Simulation summary

According to r²SCAN+rVV10, LaPSe [Pnma] has a bulk-to-shear modulus ratio of 1.72, a vl of 4.69 km/s, a shear-wave speed cs of 2.69 km/s, an average sound velocity of 2.98 km/s, a Debye temp. of 305 K and a minimum phonon thermal conductivity of 0.66 W/(m K).
At the r2SCAN level, Ti2NiPt [P4/mmm] (remark: metallic, and in good metals electrons carry most of the heat) shows a bulk-to-shear modulus ratio of 2.44, a vl of 5.34 km/s, a shear-wave speed cs of 2.75 km/s, an average sound velocity of 3.08 km/s, a Debye temp. of 377 K and a minimum phonon thermal conductivity of 1.0 W/(m K).
At the r2SCAN level, Nb4RhPt3 [C2/m] (remark: metallic, and in good metals electrons carry most of the heat) shows a bulk-to-shear modulus ratio of 2.12, a vl of 5.41 km/s, a shear-wave speed cs of 2.91 km/s, an average sound velocity of 3.25 km/s, a Debye temp. of 384 K and a minimum phonon thermal conductivity of 0.98 W/(m K).
At the r2SCAN level, silver telluride (Ag2Te) [P212121] shows a bulk-to-shear modulus ratio of 3.01, a vl of 2.98 km/s, a shear-wave speed cs of 1.43 km/s, an average sound velocity of 1.61 km/s, a Debye temp. of 168 K and a minimum phonon thermal conductivity of 0.40 W/(m K). Experiment gives Ag2Te (P21/c) a mean speed of sound of 1.36 km/s (polycrystal, 98% dense, average of measured longitudinal and transverse speeds). Experiment gives Ag2Te (α, monoclinic, P21/c) a Debye temperature of 150 K (80 K).
At the r²SCAN+rVV10 level, La2YIn3Te6 [C2/m] shows a bulk-to-shear modulus ratio of 1.65, a vl of 3.13 km/s, a shear-wave speed cs of 1.81 km/s, an average sound velocity of 2.01 km/s, a Debye temp. of 183 K and a minimum phonon thermal conductivity of 0.35 W/(m K).
At the r2SCAN level, Hf6Sn2Ge [P-62m] (remark: metallic, and in good metals electrons carry most of the heat) shows a bulk-to-shear modulus ratio of 1.81, a vl of 4.31 km/s, a shear-wave speed cs of 2.43 km/s, an average sound velocity of 2.70 km/s, a Debye temp. of 291 K and a minimum phonon thermal conductivity of 0.67 W/(m K).
At the r2SCAN level, Sc3Zr2Ni2 [C2/m] (remark: metallic, and in good metals electrons carry most of the heat) shows a bulk-to-shear modulus ratio of 2.35, a vl of 5.07 km/s, a shear-wave speed cs of 2.64 km/s, an average sound velocity of 2.95 km/s, a Debye temp. of 326 K and a minimum phonon thermal conductivity of 0.79 W/(m K).
According to r²SCAN+rVV10, rock-salt calcium selenide has a bulk-to-shear modulus ratio of 1.44, a vl of 5.20 km/s, a shear-wave speed cs of 3.12 km/s, an average sound velocity of 3.45 km/s, a Debye temp. of 348 K and a minimum phonon thermal conductivity of 0.73 W/(m K).
At the r2SCAN level, KCdAu3(CN)6 [P312] shows a bulk-to-shear modulus ratio of 3.31, a vl of 2.98 km/s, a shear-wave speed cs of 1.38 km/s, an average sound velocity of 1.56 km/s, a Debye temp. of 172 K and a minimum phonon thermal conductivity of 0.44 W/(m K).
At the r2SCAN level, NbCr4Ga [F-43m] (remark: metallic, and in good metals electrons carry most of the heat) shows a bulk-to-shear modulus ratio of 2.30, a vl of 6.70 km/s, a shear-wave speed cs of 3.51 km/s, an average sound velocity of 3.93 km/s, a Debye temp. of 496 K and a minimum phonon thermal conductivity of 1.4 W/(m K).
According to r2SCAN, LaIr2Zn2 [P4/mmm] (remark: metallic, and in good metals electrons carry most of the heat) has a bulk-to-shear modulus ratio of 4.08, a vl of 3.88 km/s, a shear-wave speed cs of 1.67 km/s, an average sound velocity of 1.88 km/s, a Debye temp. of 210 K and a minimum phonon thermal conductivity of 0.56 W/(m K).
At the r2SCAN level, BaCaTa2O7 [Immm] shows a bulk-to-shear modulus ratio of 1.85, a vl of 5.87 km/s, a shear-wave speed cs of 3.29 km/s, an average sound velocity of 3.66 km/s, a Debye temp. of 452 K and a minimum phonon thermal conductivity of 1.2 W/(m K).
According to r2SCAN, LaMg2H7 [P41212] has a bulk-to-shear modulus ratio of 1.41, a vl of 6.24 km/s, a shear-wave speed cs of 3.77 km/s, an average sound velocity of 4.17 km/s, a Debye temp. of 584 K and a minimum phonon thermal conductivity of 1.7 W/(m K).
At the r2SCAN level, Mn2Pd3Pt3 [Pmmm] (remark: metallic, and in good metals electrons carry most of the heat) shows a bulk-to-shear modulus ratio of 2.79, a vl of 4.46 km/s, a shear-wave speed cs of 2.20 km/s, an average sound velocity of 2.47 km/s, a Debye temp. of 299 K and a minimum phonon thermal conductivity of 0.81 W/(m K).
According to r2SCAN, β-tungsten disilicide has a bulk-to-shear modulus ratio of 1.43, a vl of 6.79 km/s, a shear-wave speed cs of 4.08 km/s, an average sound velocity of 4.51 km/s, a Debye temp. of 567 K and a minimum phonon thermal conductivity of 1.5 W/(m K). In the lab, WSi2 (I4/mmm) shows a Debye temperature of 715 K.
At the r2SCAN level, Y8As4PSe3 [R-3m] (remark: metallic, and in good metals electrons carry most of the heat) shows a bulk-to-shear modulus ratio of 1.48, a vl of 5.37 km/s, a shear-wave speed cs of 3.20 km/s, an average sound velocity of 3.55 km/s, a Debye temp. of 365 K and a minimum phonon thermal conductivity of 0.78 W/(m K).
According to r2SCAN, Hf2TiC2 [C2/m] (remark: metallic, and in good metals electrons carry most of the heat) has a bulk-to-shear modulus ratio of 1.41, a vl of 5.98 km/s, a shear-wave speed cs of 3.61 km/s, an average sound velocity of 3.99 km/s, a Debye temp. of 493 K and a minimum phonon thermal conductivity of 1.3 W/(m K).
According to r2SCAN, ZrNbC2 [P4/mmm] (remark: metallic, and in good metals electrons carry most of the heat) has a bulk-to-shear modulus ratio of 1.37, a vl of 8.63 km/s, a shear-wave speed cs of 5.25 km/s, an average sound velocity of 5.80 km/s, a Debye temp. of 752 K and a minimum phonon thermal conductivity of 2.0 W/(m K).
According to r2SCAN, calcium dodecaboride (CaB12) [Fm-3m] (remark: metallic, and in good metals electrons carry most of the heat) has a bulk-to-shear modulus ratio of 1.04, a vl of 13.3 km/s, a shear-wave speed cs of 8.61 km/s, an average sound velocity of 9.44 km/s, a Debye temp. of 1398 K and a minimum phonon thermal conductivity of 4.2 W/(m K).
According to r2SCAN, V4Sn2CN [P-3m1] (remark: metallic, and in good metals electrons carry most of the heat) has a bulk-to-shear modulus ratio of 2.01, a vl of 5.79 km/s, a shear-wave speed cs of 3.16 km/s, an average sound velocity of 3.53 km/s, a Debye temp. of 440 K and a minimum phonon thermal conductivity of 1.2 W/(m K).
At the r2SCAN level, ScMnAu4 [P4/mmm] (remark: metallic, and in good metals electrons carry most of the heat) shows a bulk-to-shear modulus ratio of 3.19, a vl of 3.63 km/s, a shear-wave speed cs of 1.71 km/s, an average sound velocity of 1.92 km/s, a Debye temp. of 220 K and a minimum phonon thermal conductivity of 0.58 W/(m K).
At the r2SCAN level, Ca3CrTa3N8 [R-3m] shows a bulk-to-shear modulus ratio of 1.39, a vl of 7.02 km/s, a shear-wave speed cs of 4.25 km/s, an average sound velocity of 4.70 km/s, a Debye temp. of 604 K and a minimum phonon thermal conductivity of 1.6 W/(m K).
At the r2SCAN level, MnNi2Zn2 [C2/m] (remark: metallic, and in good metals electrons carry most of the heat) shows a bulk-to-shear modulus ratio of 2.76, a vl of 5.12 km/s, a shear-wave speed cs of 2.53 km/s, an average sound velocity of 2.84 km/s, a Debye temp. of 368 K and a minimum phonon thermal conductivity of 1.1 W/(m K).
At the r²SCAN+rVV10 level, ordered Mg0.5Zn0.5Se [Pna21] shows a bulk-to-shear modulus ratio of 2.74, a vl of 4.52 km/s, a shear-wave speed cs of 2.24 km/s, an average sound velocity of 2.51 km/s, a Debye temp. of 259 K and a minimum phonon thermal conductivity of 0.60 W/(m K).
At the r2SCAN level, Dy3Ni6Ga2 [Im-3m] (remark: metallic, and in good metals electrons carry most of the heat) shows a bulk-to-shear modulus ratio of 1.95, a vl of 4.46 km/s, a shear-wave speed cs of 2.46 km/s, an average sound velocity of 2.74 km/s, a Debye temp. of 326 K and a minimum phonon thermal conductivity of 0.84 W/(m K).
According to r2SCAN, CaMnRuP2 [I-4m2] (remark: metallic, and in good metals electrons carry most of the heat) has a bulk-to-shear modulus ratio of 1.36, a vl of 6.17 km/s, a shear-wave speed cs of 3.76 km/s, an average sound velocity of 4.15 km/s, a Debye temp. of 494 K and a minimum phonon thermal conductivity of 1.2 W/(m K).
At the r2SCAN level, BaRu4Ge4 [I4/m] (remark: metallic, and in good metals electrons carry most of the heat) shows a bulk-to-shear modulus ratio of 2.75, a vl of 5.03 km/s, a shear-wave speed cs of 2.49 km/s, an average sound velocity of 2.79 km/s, a Debye temp. of 315 K and a minimum phonon thermal conductivity of 0.80 W/(m K).
According to r2SCAN, Na3MoN3 [Cc] has a bulk-to-shear modulus ratio of 1.95, a vl of 5.46 km/s, a shear-wave speed cs of 3.01 km/s, an average sound velocity of 3.35 km/s, a Debye temp. of 404 K and a minimum phonon thermal conductivity of 1.0 W/(m K).
According to r2SCAN, Ag3BiCd2O6 [C2/m] has a bulk-to-shear modulus ratio of 4.85, a vl of 4.17 km/s, a shear-wave speed cs of 1.68 km/s, an average sound velocity of 1.90 km/s, a Debye temp. of 226 K and a minimum phonon thermal conductivity of 0.67 W/(m K).
At the r2SCAN level, Cu2AgAu6 [C2/m] (remark: metallic, and in good metals electrons carry most of the heat) shows a bulk-to-shear modulus ratio of 6.88, a vl of 3.30 km/s, a shear-wave speed cs of 1.15 km/s, an average sound velocity of 1.31 km/s, a Debye temp. of 154 K and a minimum phonon thermal conductivity of 0.49 W/(m K).
At the r2SCAN level, V5Mo4Mn [P4/mmm] (remark: metallic, and in good metals electrons carry most of the heat) shows a bulk-to-shear modulus ratio of 2.53, a vl of 5.94 km/s, a shear-wave speed cs of 3.02 km/s, an average sound velocity of 3.39 km/s, a Debye temp. of 417 K and a minimum phonon thermal conductivity of 1.1 W/(m K).
According to r2SCAN, Ag2MnGeS4 [I-42m] has a bulk-to-shear modulus ratio of 3.72, a vl of 4.36 km/s, a shear-wave speed cs of 1.94 km/s, an average sound velocity of 2.19 km/s, a Debye temp. of 232 K and a minimum phonon thermal conductivity of 0.58 W/(m K).